AlScY<sub>2</sub>N<sub>4</sub> (space group No. 47)
functional: PBEsol
hole eff. mass (directional harmonic avg.): 0.304 m₀

Mn<sub>2</sub>Ge (space group No. 194)
functional: r2SCAN
logarithmic volume derivative of the magnetic moment: 0.73
bulk modulus under hydrostatic loading: 84.4 GPa

Au<sub>2</sub>Pd<sub>6</sub>Pt (space group No. 12)
functional: HSE06
computed band gap: 0.0 eV

(ClO2)RhF5 (space group P21/c)
functional: r2SCAN+rVV10
convex hull distance ΔE<sub>hull</sub>: 0.0 meV per atom
cohesive energy of the solid: 3.01 eV per atom
density: 3.78 g/cm3

TiFePt2, (100) film, about 8 Å thick ({110} on the underlying tetragonal axes), with Ni for the outermost Fe
functional: PBEsol
remark: doubtful
total magnetic moment per atom: 0.3 μB per atom

tetragonal strontium titanium oxide (space group No. 140)
functional: r2SCAN+rVV10
enthalpy of formation: -3.5 eV per atom
experimental value: SrTiO3 (Pm-3m): formation enthalpy -1671 kJ/mol (298 K, Kubaschewski's thermochemical tables)

AuPd<sub>3</sub> (space group No. 139)
functional: HSE06
remark: doubtful
DOS near E<sub>F</sub> (about ±0.2 eV): 1.014 states/eV per atom
average electron speed at the Fermi level: 3.301 10⁵ m/s

AuSc<sub>4</sub>AsSe<sub>2</sub> (space group No. 10)
functional: r2SCAN
n(As 4p) per atom summed over filled states: 4.1
As 4p-band center vs. E<sub>F</sub> (occupied states): -3.17 eV
n(Se 4p) per atom summed over filled states: 4.8
Se 4p-band center vs. E<sub>F</sub> (occupied states): -4.72 eV

Ni<sub>2</sub>Ti<sub>3</sub>Zr (space group No. 12)
functional: r2SCAN
saturation magnetization: 0.052 T
spin polarization P at the Fermi energy: 3 %

C<sub>13</sub>H<sub>20</sub>BNO<sub>2</sub> (space group No. 2)
functional: r2SCAN
r²SCAN energy gap without spin-orbit interaction: 4.04 eV

InSbS<sub>2</sub> (space group No. 160), biaxially strained by +1.5% in the (0001) plane
functional: r2SCAN+rVV10
remark: doubtful
m<sub>e</sub>*: 0.51 m₀

InAlAs<sub>2</sub> (001)–Ni<sub>2</sub>P interface
functional: r2SCAN
interface energy: 0.85 J m⁻²

Sn<sub>2</sub>TiCuS<sub>5</sub> (space group No. 36), (021) surface, terminated by Sn over S and, on the other side, terminated by S over S, Sn and S
functional: r2SCAN+rVV10
surface energy γ̄ (mean of top and bottom surfaces): 0.38 J m⁻²
average of the principal surface stresses (mean of both faces, tension positive): 0.3 N/m

V<sub>2</sub>SnLi<sub>2</sub>O<sub>6</sub> (space group No. 62), u: 8.0, double counting: following, bands: pbesol, kelvin: 600
functional: PBEsol+DMFT at 600 K with U = 8 eV
share of the density of states projected onto magnetic ions at the poorer gap edge in dynamical mean-field theory (0 if there is no gap or a wide band sets it): 86 %

Pd<sub>7</sub>MgSe<sub>2</sub> (space group No. 139)
functional: r2SCAN
interband contribution to ε<sub>2</sub> at 0.5 eV: 48
interband contribution to ε<sub>2</sub> at 0.75 eV: 37
interband contribution to ε<sub>2</sub> at 1 eV: 32
interband contribution to ε<sub>2</sub> at 1.25 eV: 36
interband contribution to ε<sub>2</sub> at 1.5 eV: 32
interband contribution to ε<sub>2</sub> at 2 eV: 22

In3Al2P3Sb2 (space group Imm2)
functional: PET-OMat-S (machine-learned potential)
enthalpy of formation: -0.2 eV per atom

In<sub>3</sub>La<sub>2</sub>Si<sub>2</sub> (space group No. 12)
functional: r2SCAN
single-crystal elastic constant C44: 55.6 GPa
single-crystal elastic constant C55: 38.7 GPa
single-crystal elastic constant C66: 40.5 GPa
single-crystal elastic constant C15: 2.7 GPa
single-crystal elastic constant C25: -6.2 GPa
single-crystal elastic constant C35: 5.0 GPa

Ca16Ge15SiO48 (space group P-1)
functional: r2SCANh
enthalpy of formation: -2.5 eV per atom

Pb<sub>3</sub>FeCa<sub>5</sub> (space group No. 193)
functional: HSE06
computed band gap: 0.0 eV

Li<sub>3</sub>NaGe<sub>2</sub> (space group No. 62)
functional: r2SCAN
worst-axis ρ<sub>0λ</sub>: 203 ×10⁻¹⁶ Ω m²

CrB-type NiZr
functional: PBE
enthalpy of formation: -0.5 eV per atom
experimental value: formation enthalpy -101 kJ/mol, or -0.5234 eV/atom (298 K, direct synthesis calorimetry)

In<sub>3</sub>RhZr<sub>12</sub> (space group No. 123)
functional: r2SCAN
interband contribution to ε<sub>2</sub> at 3 eV: 13
interband contribution to ε<sub>2</sub> at 5 eV: 7.5

SnGe<sub>5</sub>SeTe<sub>5</sub> (space group No. 8)
functional: HSE06
computed band gap: 0.7 eV

AgRuLa<sub>4</sub> (space group No. 216)
functional: r2SCAN
reflectance at a wavelength of 450 nm: 55 %
reflectance at a wavelength of 550 nm: 59 %
reflectance at a wavelength of 633 nm: 60 %
reflectance at a wavelength of 650 nm: 61 %